Calculated properties

| Formula | Space group | System | Method | Remark | Result | expt. |
|---|---|---|---|---|---|---|
| Cl2O2F4 | P1, #1 | - | r²SCAN+rVV10 | - | E_form -0.51 eV/atom | - |
| Ni2SmP2 | I4/mmm, #139 | - | DFT (r2SCAN) | 4f levels left out | calculated VBM–CBM gap 0.00 eV | - |
| RuBaO2N | Imma, #74 | - | DFT (r2SCAN) | - | net spin moment 0.00 μ_B/atom | - |
| Li4NaF5 | R-3m, #166 | - | hybrid DFT (HSE06) | - | average volume per atom 8.9 Å^3/atom | - |
| NiFe2TiO6 | R3 | - | DFT (r2SCAN) | - | calculated Eg^dir 1.53 eV | - |
| Re2CaSrO6 | P2_1/m, #11 | - | DFT (r2SCAN) | - | maximum magnetic moment on an individual atom 1.20 μB; μ0M 0.00 T | - |
| CrTlBrCl2 | Cmcm, #63 | - | DFT (r2SCAN) | - | calculated VBM–CBM gap 1.12 eV | - |
| Suzuki-type MgLi6Br8 | - | - | DFT (r2SCAN) | - | r2SCAN high-frequency relative permittivity 3.18 | - |
| zinc-blende magnesium telluride | - | - | DFT-PBE | - | average volume per atom 34.5 Å^3/atom | MgTe (P63mc): volume = 32.42 Å³/atom (diffraction) |
| Bi3SnMg5Li3 | R3m, #160 | - | hybrid DFT (HSE06) | - | net spin moment 0.00 μ_B/atom | - |
| ZnNdPO | R-3m, #166 | temperature: 600, doping: 20 | scattering in proportion to the density of states in r²SCAN with spin-orbit coupling | - | n-type Seebeck coefficient S (n = 10²⁰ cm⁻³, T = 600 K, scattering rate ∝ DOS) -257 uV/K; Seebeck coefficient α at 600 K for 10²⁰ cm⁻³ hole doping with relaxation time τ ∝ 1/DOS 175 uV/K | - |
| CuNa2IO6 | P2_1/c, #14 | - | DFT (r2SCAN) | - | maximum magnetic moment on an individual atom 0.98 μB; μ0M 0.22 T; FM stabilisation energy against the most favourable competing order 21 meV per magnetic atom | - |